Calculated properties

We ran r²SCAN+rVV10 on monoclinic FrAuSiS$_3$ [#12] (calculated at 300 K) and found that its 50% quantile of the κ$_L$-weighted phonon frequency distribution for a 100 nm grain size is 30 1/cm and its 90% quantile of the κ$_L$-weighted phonon frequency distribution for a 100 nm grain size is 276 1/cm. When orthorhombic YPb$_2$ [#63] (biaxial ε$_∥$ = -0.75%, (100) plane) is calculated with r2SCAN meta-GGA, the lattice constant a is 4.552 angstrom, the cell parameter along the b axis is 16.69 angstrom, the c-axis lattice parameter is 4.461 angstrom, the density is 9.867 g/cm^3, the mean nearest-neighbour distance is 3.186 angstrom and the smallest first-neighbour distance of yttrium is 3.226 angstrom. As measured, YPb2 (Cmcm) has a = 4.55, b = 16.46, c = 4.45 Å (diffraction, on the paper's own axes).